Simulation summary

ordered GaSe0.5S0.5 (space group R3m), 2D sheet, 1 ML; HSE06@PBE; calculated Eg (direct): 3.282 eV
rhombohedral boron nitride, biaxially strained by +1.5% in the (0001) plane, cell otherwise fixed; HSE; calculated Eg (direct): 6.004 eV [observed: BN (hexagonal (layered), P63/mmc): smallest direct gap = 6.42 eV (film, 300 K, photocurrent excitation spectroscopy)]
LiTiRhGe (space group F-43m); HSE; calculated Eg (direct): 2.306 eV
ordered Ge0.1Si0.9 (space group Imm2); GW (G0W0 from PBE); calculated Eg (direct): 1.219 eV